Benchmark for tetragonal AgGaS2

### Debye temperature
| source | value | notes |
|---|---|---|
| DFT-LDA | 266.1 K | calculated |
| PET-OMat-S (machine-learned potential) | 251.7 K | calculated |
| RPBE | 253 K | calculated |
| HSE | 265 K | calculated |
| PBE0 | 265 K | calculated |
| SCAN | 247 K | calculated |
| GGA-PBE | 255 K | calculated |
| PET-MAD-S 1.6 (machine-learned potential) | 248.1 K | calculated |
| revPBE | 254 K | calculated |
| AM05 | 265 K | calculated |
| vdW-DF3-opt2 | 237 K | calculated |
| r²SCAN | 251 K | calculated |
| GGA-PBEsol | 260 K | calculated |
| HSEsol | 269 K | calculated |
| experiment | 255 K | T → 0 K |

### Shear modulus
| source | value | notes |
|---|---|---|
| PBE0 | 22.6 GPa | calculated |
| rev-vdW-DF2 | 18.5 GPa | calculated |
| optB88-vdW | 18 GPa | calculated |
| revPBE | 20.8 GPa | calculated |
| DFT-LDA | 23.07 GPa | calculated |
| r2SCAN+D4 | 19.2 GPa | calculated |
| vdW-DF2 | 17.5 GPa | calculated |
| HSE | 22.6 GPa | calculated |
| GGA-PBE | 21.2 GPa | calculated |
| GGA-PBEsol | 21.9 GPa | calculated |
| HSEsol | 23.4 GPa | calculated |
| AM05 | 23.2 GPa | calculated |
| r²SCAN | 20 GPa | calculated |
| MACE-MPA-0 (machine-learned potential) | 18.83 GPa | calculated |
| experiment | 19 GPa | - |

### C11
| source | value | notes |
|---|---|---|
| GGA-PBE | 81.2 GPa | calculated |
| HSE | 87.2 GPa | calculated |
| rev-vdW-DF2 | 85 GPa | calculated |
| revPBE | 73.8 GPa | calculated |
| PBE0 | 88.7 GPa | calculated |
| GGA-PBEsol | 94.11 GPa | calculated |
| LAK | 89.6 GPa | calculated |
| r2SCAN+D3 | 93.5 GPa | calculated |
| SevenNet-l3i5+D3(BJ) (machine-learned potential) | 87.46 GPa | calculated |
| PBE+D3 | 88.1 GPa | calculated |
| optB86b-vdW | 86 GPa | calculated |
| OFR2 | 95.4 GPa | calculated |
| HSEsol | 97.1 GPa | calculated |
| r²SCAN | 90.33 GPa | calculated |
| experiment | 87.9 GPa | chalcopyrite, Brillouin scattering |
| experiment | 86.5 GPa | chalcopyrite |

### Static dielectric constant
| source | value | notes |
|---|---|---|
| GGA-PBEsol | 10.3 | calculated |
| r2SCAN+D4 | 8.89 | calculated |
| PBE0 | 8.43 | calculated |
| revPBE+D3 | 9.56 | calculated |
| r²SCAN | 9.032 | calculated |
| DFT-LDA | 10.2 | calculated |
| BLYP | 11.6 | calculated |
| GGA-PBE | 10.5 | calculated |
| HSE06+D3 | 8.2 | calculated |
| r2SCAN+rVV10 | 8.89 | calculated |
| r2SCAN+D3(BJ) | 8.86 | calculated |
| revPBE | 10.7 | calculated |
| HSE | 8.59 | calculated |
| PBE+D3 | 9.95 | calculated |
| experiment | 8.41 | average over crystal directions |

### Band gap
| source | value | notes |
|---|---|---|
| mBJ | 2.07 eV | calculated |
| GGA-PBE | 0.92 eV | calculated |
| r2SCAN+D4 | 1.61 eV | calculated |
| HSE | 2.25 eV | calculated |
| PW91 | 0.92 eV | calculated |
| GW (G0W0 from HSE06) | 2.57 eV | calculated |
| DFT-LDA | 0.84 eV | calculated |
| PBE+D3(BJ) | 1.05 eV | calculated |
| r2SCANh, on the r2SCAN structure | 2.22 eV | calculated |
| DD-RSH-CAM | 2.89 eV | calculated |
| GW (G0W0 from PBEsol) | 1.78 eV | calculated |
| GGA-PBEsol | 0.93 eV | calculated |
| an optimally tuned hybrid with spin-orbit coupling, on the r2SCAN structure | 2.62 eV | calculated |
| PBEsol+SOC | 0.92 eV | calculated |
| experiment | 2.73 eV | chalcopyrite, 300 K |
| experiment | 2.69 eV | chalcopyrite, 300 K, direct |

### C66
| source | value | notes |
|---|---|---|
| r2SCANh | 33.2 GPa | calculated |
| GGA-PBEsol | 35.8 GPa | calculated |
| HSEsol | 36.7 GPa | calculated |
| DFT-LDA | 39.1 GPa | calculated |
| HSE06+D3 | 34.2 GPa | calculated |
| BLYP | 29.9 GPa | calculated |
| r²SCAN | 33 GPa | calculated |
| optB88-vdW | 30.5 GPa | calculated |
| GGA-PBE | 32.5 GPa | calculated |
| BEEF-vdW | 28 GPa | calculated |
| LAK | 32.6 GPa | calculated |
| PBE0 | 33.9 GPa | calculated |
| revPBE+D3 | 29.6 GPa | calculated |
| HSE | 33.8 GPa | calculated |
| experiment | 30.8 GPa | chalcopyrite, Brillouin scattering |
| experiment | 31.4 GPa | average of published measurements |

### Volume
| source | value | notes |
|---|---|---|
| HSE | 21.73 Å³/atom | calculated |
| GGA-PBE | 22.16 Å³/atom | calculated |
| r²SCAN | 21.5 Å³/atom | calculated |
| PBEsol+SOC | 20.94 Å³/atom | calculated |
| PW91 | 22.08 Å³/atom | calculated |
| revTPSS | 21.68 Å³/atom | calculated |
| PBE0 | 21.69 Å³/atom | calculated |
| PBEsol+D3(BJ) | 20.34 Å³/atom | calculated |
| DFT-LDA | 20.47 Å³/atom | calculated |
| PET-OMat-S+D3(BJ) (machine-learned potential) | 21.24 Å³/atom | calculated |
| revPBE | 22.82 Å³/atom | calculated |
| vdW-DF-cx | 21.25 Å³/atom | calculated |
| GGA-PBEsol | 20.96 Å³/atom | calculated |
| SOGGA11 | 22.12 Å³/atom | calculated |
| experiment | 21.30 Å³/atom | diffraction |
| experiment | 21.15 Å³/atom | diffraction |

### Highest zone-center phonon (calculated without LO-TO splitting)
| source | value | notes |
|---|---|---|
| revPBE | 324 cm⁻¹ | calculated |
| RPBE | 321 cm⁻¹ | calculated |
| r2SCAN0 | 377 cm⁻¹ | calculated |
| HSEsol | 372 cm⁻¹ | calculated |
| DFT-LDA | 363.5 cm⁻¹ | calculated |
| GGA-PBEsol | 351.5 cm⁻¹ | calculated |
| HSE | 361.2 cm⁻¹ | calculated |
| r2SCAN+D3 | 368 cm⁻¹ | calculated |
| r²SCAN | 359 cm⁻¹ | calculated |
| PBEsol, harmonic, on the crystal relaxed again in that | 351 cm⁻¹ | calculated |
| B3LYP | 342 cm⁻¹ | calculated |
| GGA-PBE | 334 cm⁻¹ | calculated |
| vdW-DF3-opt2 | 345 cm⁻¹ | calculated |
| optB88-vdW | 339 cm⁻¹ | calculated |
| experiment | 368.3 cm⁻¹ | E(TO) mode |
| experiment | 368 cm⁻¹ | a transverse E mode |

### Heat capacity at 300 K
| source | value | notes |
|---|---|---|
| GGA-PBEsol | 91.16 J/(K mol AgGaS2) | calculated |
| PET-OMAD-S (machine-learned potential) | 91.4 J/(K mol AgGaS2) | calculated |
| r²SCAN | 91.6 J/(K mol AgGaS2) | calculated |
| experiment | 97.6 J/(mol K) | heat capacity, 292 K |